Computed values

Q: What does r²SCAN give for Cr2Ru5Ir (Amm2)?
A: The site-projected magnetic moment of Ir is -0.31 μB.

Q: What does MACE-MPA-0+D3(BJ) (machine-learned potential) give for Hf2TiS6 (P-3m1) (+2% biaxial strain in the (0001) plane)?
A: The average volume per atom is 21.2 Å³/atom.

Task: estimate the r²SCAN result for Zr6C4Sb (Cmcm).
Answer: main component V_zz of the EFG tensor at Sb -6.06 ×10²¹ V/m², antimony electric field gradient (EFG) asymmetry parameter 0.63, absolute value of eQV_zz/h at the antimony nucleus 79.6 MHz and position of the highest-frequency peak in the antimony NQR spectrum 22.4 MHz

Task: estimate the r²SCAN result for TiNbAl (P63/mmc).
Answer: density of states at the Fermi level 0.38 per eV per atom

Q: What does r²SCAN give for NdCoAl4 (Pmma)?
A: The Re(ε) at 633 nm is 1.8 and the imaginary relative permittivity (2nk) at 633 nm is 24.

Task: estimate the r²SCAN with HSE06 band edges result for Al on Ge's site in BaGeTeO6 (P-6c2) (remark: further charges may be stable).
Answer: E(0/-) - E_VBM 1.82 eV and E_CBM - E(0/-) 3.12 eV

Task: estimate the r²SCAN result for AgCuTl2Se4 (I-42m).
Answer: crystallographic density D_x 6.784 g/cm3, mean nearest-neighbor separation 2.508 Å, a-axis lattice constant 6.101 Å, c 11.79 Å and mean separation ⟨d⟩ between thallium and its 4 closest neighbors 2.717 Å

Task: estimate the r²SCAN+rVV10 result for Ag2SnSbTe4 (P2/m).
Answer: DOS near E_F (about ±0.2 eV) 0.239 states/eV per atom

Task: estimate the HSE result for Pb4MgS5 (R-3m) (at 1 GPa).
Answer: lowest optical phonon frequency at Γ (imaginary shown as negative) 33.57 cm⁻¹

Task: estimate the r²SCAN result for Rb3BAs2 (C2/c) (+3.6% shear strain between [001] and [010]).
Answer: ε_s 8.4

Q: What does r²SCAN with spin–orbit coupling give for hole-type charge carriers in ZnInPS (R3m)?
A: The 300 K Seebeck coefficient when doped to 1e+18 carriers per cubic centimeter is 464 μV/K, the 300 K Seebeck coefficient when doped to 1e+19 carriers per cubic centimeter is 279 μV/K, the 300 K Seebeck coefficient when doped to 1e+20 carriers per cubic centimeter is 139 μV/K and the 300 K Seebeck coefficient when doped to 1e+21 carriers per cubic centimeter is 39 μV/K.

Q: What does r²SCAN+rVV10 give for NiPtF2 (R-3m)?
A: The average volume per atom is 14.2 Å³/atom.

Q: What does PET-OMat-S (machine-learned potential) give for ordered Ni3Sb0.5As0.5 (Cmmm)?
A: The modulus of rigidity (Hill average) is 29.10 GPa, the E_Hill is 82.49 GPa, the Voigt-Reuss-Hill Poisson ratio ν_VRH is 0.417, the longitudinal acoustic velocity (polycrystalline average) is 4.699 km s⁻¹, the polycrystalline shear wave velocity is 1.769 km s⁻¹ and the Debye temperature derived from elastic moduli is 259.2 K.

Q: What does r²SCAN+rVV10 give for C22H18Br4O4 (C2/m)?
A: The electron m* (∥ b) is 0.33 mₑ, the effective electron mass in the a direction is 5.5 mₑ and the electron effective mass perpendicular to the ab plane is 37 mₑ.

Q: What does r²SCAN+D4 give for Si2ON2 (Cmc21)?
A: The enthalpy of formation is -1.88 eV atom⁻¹.
Experiment gives Si2ON2 (Cmc21) a formation enthalpy of -888 kJ/mol (powder, 298.15 K, Knudsen-cell mass spectrometry).

Task: estimate the r²SCAN result for MnRhPtGa (I-4m2).
Answer: Bader partial charge averaged over Mn sites 0.95 e, Bader partial charge averaged over Rh sites -0.57 e, Bader partial charge averaged over Pt sites -1.03 e and Bader partial charge averaged over Ga sites 0.65 e

Q: What does PET-OMat-S (machine-learned potential) give for YAgAl (C2/m)?
A: The average volume per atom is 21.8 Å³/atom.

Task: estimate the RPBE result for a (301) slab of Pd6Au2Al (P42/mnm) (remark: on (301), next to Al, Au and Pd).
Answer: RPBE energy of O2 fragments coadsorbed on neighboring sites -2.15 eV

Q: What does r²SCAN give for orthorhombic Cu2GeSe3 (+0.5% biaxial strain in the (001) plane)?
A: The maximum first-shell Ge–neighbour separation r_max is 2.508 Å and the (001) out-of-plane strain is -0.626 %.

Q: What does r²SCAN give for SiGe (Fmmm) (-1% biaxial strain in the (001) plane)?
A: The average volume per atom is 22.3 Å³/atom.

Q: What does r²SCAN+U give for NiFeGaO4 (Imma)?
A: The N_V (300 K) is 3.2e+19 cm⁻³, the spacing between the uppermost valence band and the next one of like spin is 0.05 eV and the splitting between the highest spin-up and highest spin-down valence states is 0.74 eV.

Q: What does r²SCAN with spin–orbit coupling give for BaIn2Te4 (Cccm) (remark: The undoped crystal's own electrons and holes change the coefficient by 10 μV/K or more up to 10¹⁸ per cm³ at 900 K, and the second set's often at heavier doping and lower temperature too. Those values hang on the gap, and on giving electrons and holes the same relaxation time. r2SCAN usually makes a gap too narrow. HSE06 gives these bands a gap of 1.40 eV)?
A: The intrinsic Seebeck coefficient along the a axis at 600 K is -401 μV/K, the intrinsic Seebeck coefficient along the a axis at 900 K is -284 μV/K, the thermopower S (undoped, b direction, 600 K) is -500 μV/K, the thermopower S (undoped, b direction, 900 K) is -319 μV/K, the intrinsic Seebeck coefficient along the c axis at 600 K is -624 μV/K and the intrinsic Seebeck coefficient along the c axis at 900 K is -426 μV/K.

Q: What does LC-ωPBE give for Si-III (+1.5% uniaxial strain along [110])?
A: The E_strain is 2.653 meV/atom and the uniaxial stress (tension positive) is 3.168 GPa.

Q: What does r²SCAN give for ordered Hf0.25Zr0.75N (R-3m)?
A: The bulk modulus B_0 is 267 GPa.

Task: estimate the r²SCAN result for BaAg3Sn2 (C2/m).
Answer: avg. Bader vol. (Ba) 29.6 Å³, avg. Bader vol. (Ag) 22.2 Å³ and avg. Bader vol. (Sn) 29.7 Å³

Task: estimate the r²SCAN result for a (100) slab of HfGeS (P4/nmm) (HfGeS termination above HfGeS).
Answer: work function 4.44 eV

Task: estimate the r²SCAN+U result for MgV3(SO4)6 (P1).
Answer: N_V (300 K) 8.1e+20 cm⁻³, spacing between the uppermost valence band and the next one of like spin 0.01 eV and splitting between the highest spin-up and highest spin-down valence states 1.38 eV

Task: estimate the r²SCAN result for Sn-119 Mossbauer data on AgSnO(AsO4) (C2/c).
Answer: Sn isomer shift relative to CaSnO3 or SnO2 0.08 mm/s, electric quadrupole splitting at the tin nucleus 1.80 mm/s, main component V_zz of the EFG tensor at Sn -21.4 ×10²¹ V/m² and tin electric field gradient (EFG) asymmetry parameter 0.29

Task: estimate the r²SCAN+rVV10 result for GeSbTe3 (P21/m).
Answer: bulk modulus B_0 33 GPa

Q: What does r²SCAN+rVV10 give for Am2AtBr3 (P63mc)?
A: The electron eff. mass (ab plane) is 0.40 mₑ and the m_e* along c is 1.5 mₑ.

Task: estimate the HSE result for PbGa2I2Br2 (C2/m).
Answer: theoretical direct band gap 2.88 eV, theoretical SOC-corrected band gap 2.44 eV and theoretical direct band gap with SOC 2.50 eV

Task: estimate the rMGGAC result for WCr2PtC (P4/mmm) (+1% biaxial strain in the (001) plane).
Answer: magnetization M 0.00 μB/atom